Calculated properties

Formula & Space group & System & expt. & Functional & Remark & Result \\
\hline
ZnIn2Se4 & P-42m & - & - & PET-OMat-S (machine-learned potential) & - & lowest optical phonon frequency at Γ (imaginary shown as negative) 55.54 cm⁻¹ \\
pyrochlore Sc2Si2O7 & #227 & antisite Si on the Sc sublattice & - & r²SCAN with HSE06 band edges & - & (1+/0) CTL above the VBM 4.30 eV; (1+/0) CTL below the CBM 1.37 eV; (0/1-) CTL above the VBM 5.40 eV; (0/1-) CTL below the CBM 0.28 eV \\
orthorhombic Au5CuSc6 & #65 & - & - & r2SCAN & - & intraband plasma frequency 4.43 eV; Fermi velocity v_F (rms) 4.88 ×10⁵ m/s; resistivity–mean free path product (ρλ) 12.9 ×10⁻¹⁶ Ω m²; lowest Drude plasma frequency 4.12 eV; Drude plasma energy (maximum over directions) 4.83 eV; ρ × λ (best axis) 11.4 ×10⁻¹⁶ Ω m² \\
orthorhombic Al5Ni2Ca & #71 & - & - & r2SCAN & - & formation energy per atom -0.51 eV atom⁻¹ \\
orthorhombic U2CeS5 & #33 & - & - & r2SCAN & - & formation energy per atom -2.08 eV atom⁻¹ \\
wurtzite BP & - & - & BP (F-43m): smallest direct gap = 4.25 eV (film, photo- and electroreflectance); BP (zinc blende, F-43m): band gap = 2.0 eV & HSE06 & - & theoretical smallest direct band-gap energy E_g,dir 3.62 eV; theoretical E_g^SOC 1.68 eV \\
Ti9Mn2Ru18B8 & P4/mbm & - & - & r2SCAN & - & V/N 12.4 Å^3/atom \\
half-Heusler NbFeSb(100)/cubic Si(100) heterojunction & - & - & - & r²SCAN+rVV10 with HSE06 band edges & - & valence band offset ΔE_v (positive if lower in Si) -0.162 eV; conduction band offset ΔE_c (positive if lower in Si) -0.0215 eV \\
Rb2HgPuCl6 & P-1 & - & - & HSE06 & - & theoretical E_g 1.21 eV \\
orthorhombic Ga5Ni2Sr & #71 & - & - & r2SCAN & - & D(E_F) 0.26 per eV per atom \\
tetragonal Al4Ir5Ta & #123 & - & - & r2SCAN & - & CIELAB lightness 74; color coordinate a* 3; b* coordinate in CIELAB colour space 6; CIELAB chroma C* 7 \\
triclinic CoCaP2O7 & #2 & - & - & r²SCAN+U & - & mean Co spin magnetic moment including the spin polarization it induces 3 μ_B \\
In8Se & I4/mmm & - & - & r2SCAN & - & volumetric mass density 6.95 g/cc; cohesive energy of the solid 2.47 eV atom⁻¹; electronic DOS g(E_F) 0.45 per eV per atom \\
trigonal TaB6 & #156 & - & - & r2SCAN & the magnetic order is undecided & total magnetic moment per atom 0.02 Bohr magnetons per atom \\
monoclinic NiPd2Fe & #10 & under 8 GPa & - & PBEsol & - & total magnetic moment per atom 1.08 Bohr magnetons per atom \\
tetragonal YLa3O4F4 & #107 & - & - & r2SCAN & - & volumetric mass density 5.792 g/cc; average distance from each atom to its closest neighbor 2.392 Å; unit cell dimension a 5.683 Å; length of lattice vector c 11.46 Å; average distance between Y and its 8 nearest neighbours 2.409 Å; average distance between La and its 8 nearest neighbours 2.496 Å \\
trigonal MoTa2O6 & #162 & - & - & r²SCAN+U & - & theoretical E_g 0.25 eV \\
SrLaCuS3 & Pnma & at 600 K & - & r2SCAN & - & κ_ph 1.2 W/(m K); isotope-pure lattice thermal conductivity (LTC) 1.2 W/(m K); κ_L at 100 nm grain size 1.1 W/(m K); thermal diffusivity α (lattice only) 0.68 mm²/s; constant-volume volumetric heat capacity ρc_v 1.82 MJ/(m³ K); heat-capacity-weighted anharmonic phonon linewidth as a percentage of frequency 6.5 \\
trigonal Sn3NbS2Se6 & #156 & - & - & PBEsol+DMFT & - & maximum long-time d-shell magnetic moment in the paramagnetic phase 0.348 μ_B; largest instantaneous d-shell moment m_inst 1.718 μ_B; quasiparticle mass renormalisation 1.252 \\
cubic MgSe & #217 & - & MgSe (phase not stated): formation enthalpy = -65.2 kcal/mol (298 K) & r²SCAN+rVV10 & - & formation energy per atom -1.30 eV atom⁻¹ \\
orthorhombic NiReB2 & #38 & - & - & MACE-MPA-0 (machine-learned potential) & doubtful: it relaxed to a cell whose proportions differ from the given one's by over 8%; without LO-TO splitting & ω_max(Γ) 502 cm⁻¹ \\
SrLaAuSe3 & Cmcm & - & - & r²SCAN+rVV10 & - & E_hull 69 meV/atom; cohesive energy of the solid 4.76 eV atom⁻¹; volumetric mass density 6.82 g/cc; E_form (SOC) -1.746 eV atom⁻¹ \\
Cu2TiF8 & C2/m & - & - & r2SCAN & - & E_hull 47 meV/atom; cohesive energy of the solid 4.39 eV atom⁻¹; volumetric mass density 4.17 g/cc \\
orthorhombic Sc3GeSe2 & #71 & (010)-oriented surface & - & r2SCAN & - & vacuum work function 3.32 eV \\
tetragonal AgBiSe2O8 & #82 & - & - & r2SCAN & signs depend on the cell's orientation & electronic contribution to the electro-optic coefficient r13 1.13 pm/V; electronic contribution to the electro-optic coefficient r51 1.16 pm/V; electronic contribution to the electro-optic coefficient r41 0.01 pm/V; electronic contribution to the electro-optic coefficient r63 0.01 pm/V \\
Ti6TaPt5 & P2/m & - & - & r2SCAN & - & D(E_F) 0.63 per eV per atom \\
HfNi2Pd & P4/mmm & - & - & r2SCAN & - & average Bader volume of Hf 12.1 Å^3; average Bader volume of Ni 13.0 Å^3; average Bader volume of Pd 16.8 Å^3 \\
monoclinic Zr4MgN6 & #12 & temperature: 300 & - & PBEsol & - & PBEsol phonon thermal conductivity in the c direction at 300 K from the Boltzmann transport equation 6.98 W/(m K) \\
rhombohedral Nb2MgO4 & #160 & - & - & r²SCAN+rVV10 & - & modulus of rigidity 70 GPa; Young modulus 175 GPa \\
orthorhombic Sr2GeO4 & #40 & - & - & r2SCAN & - & CBM effective mass 0.42 mₑ \\
HfZrO4 & P21 & - & - & r2SCAN & - & bulk elastic modulus 197 GPa \\
trigonal PdBiSbO6 & #149 & - & - & r2SCAN & signs depend on the cell's orientation & NLO coefficient d22 25.4 pm/V \\